r²SCAN run on EuMg5As4 (space group P-3m1) finished: Vzz(Eu) = -1.64 ×10²¹ V/m², EFG asymmetry parameter η at the Eu site = 0.00, magnitude of e²qQ/h at the Eu site = 35.8 MHz, maximum europium nuclear quadrupole resonance (NQR) frequency = 10.7 MHz
r2SCAN+U run on FeSnF6 (space group P-1) finished: second-order elastic constant C24 = 16.7 GPa, second-order elastic constant C25 = -1.5 GPa, second-order elastic constant C26 = -4.8 GPa, second-order elastic constant C34 = -1.9 GPa, second-order elastic constant C35 = 0.2 GPa, second-order elastic constant C36 = 0.0 GPa
r2SCAN+rVV10 with HSE06 band edges run on orthorhombic InPO4(011) on cubic RbI(100) finished: barrier height for holes going from InPO4 to RbI = -1.49 eV, barrier height for electrons going from RbI to InPO4 = -1.57 eV
r2SCAN with HSE06 band edges run on Mg2HfO4 (space group C2/m), O-site N (NO), most favourable growth environment for this defect, position 4i, (x, y, z) = (0.45, 0, 0.21) finished: formation energy at the VBM for charge state +1 = 1.07 eV, formation energy at the VBM for charge state 0 = 2.08 eV, formation energy at the VBM for charge state -1 = 4.44 eV
r²SCAN run on PdGaSn (space group Pnma) finished: Vzz(Pd) = 2.22 ×10²¹ V/m², EFG asymmetry parameter η at the Pd site = 0.72, magnitude of e²qQ/h at the Pd site = 35.5 MHz, maximum palladium nuclear quadrupole resonance (NQR) frequency = 9.84 MHz, Vzz(Ga) = 8.50 ×10²¹ V/m², EFG asymmetry parameter η at the Ga site = 0.69
r²SCAN run on BaCu6P4 (space group I4/mmm) finished: interband contribution to ε2 at 3 eV = 2.8, interband contribution to ε2 at 5 eV = 9.5
r²SCAN run on ZnInGaO4 (space group R3m), at 600 K finished: κL along a = 11 W/(m·K), b-direction phonon thermal conductivity kph = 11 W/(m·K), lattice thermal conductivity κl in the c direction = 7.4 W/(m·K)
r²SCAN run on Cu2ZnSnS4 (space group I-42m) finished: modulus of rigidity (G) = 31.9 GPa, elastic modulus = 84.1 GPa, Poisson ratio = 0.32, density = 4.60 g/cc, B = 77.4 GPa, elastic anisotropy (universal index) = 0.94; vs measured: density = 4.567 g/cm³ (kesterite, powder, X-ray density, X-ray diffraction); Cu2ZnSnS4 (ordered kesterite, I-4): bulk modulus = 74 GPa (300 K, high-pressure powder XRD)